{"compound": "huanzalaite (MgWO4)", "method": "HSE06 hybrid DFT", "incompressibility [GPa]": 146, "lab value": "bulk modulus = 160 GPa (wolframite, powder, high-pressure x-ray diffraction)"}
{"compound": "TiB2/4H-SiC (0001) interface", "method": "r2SCAN meta-GGA", "interface energy per unit area [J/m^2]": 1.46}
{"compound": "Cu2CdGeS2Se2", "space_group": "Fmm2", "method": "PET-OMAD-S (machine-learned potential)", "E_f [eV/atom]": -0.38}
{"compound": "α-SnWO4 (010) with a cubic LiBr (110) overlayer", "method": "r2SCAN+rVV10", "ideal work of separation [J/m^2]": 0.254, "shortest film–substrate distance [angstrom]": 2.95, "interface dipole [eV]": 0.359}
{"compound": "LaSnGe", "space_group": "Cmcm", "method": "r2SCAN meta-GGA", "C44 [GPa]": 3.3, "C55 [GPa]": 49.6, "C66 [GPa]": 10.6}
{"compound": "BiAlTeO6", "space_group": "P312", "method": "r2SCAN meta-GGA", "average atomic basin volume of bismuth from Bader analysis [Å3]": 17.8, "average atomic basin volume of aluminum from Bader analysis [Å3]": 3.2, "average atomic basin volume of tellurium from Bader analysis [Å3]": 8.4, "average atomic basin volume of oxygen from Bader analysis [Å3]": 13.8}
{"compound": "CdP15", "space_group": "P-1", "method": "r2SCAN+rVV10", "d_NN(P–P) [angstrom]": 2.18, "shortest Cd–P bond length [angstrom]": 2.54}
{"compound": "Li2TlAlTe4", "space_group": "I-4", "method": "r2SCAN+rVV10", "number of electrons in occupied 5p states per Te atom": 4.6, "centroid of the occupied Te 5p PDOS (E_VBM = 0) [eV]": -1.57}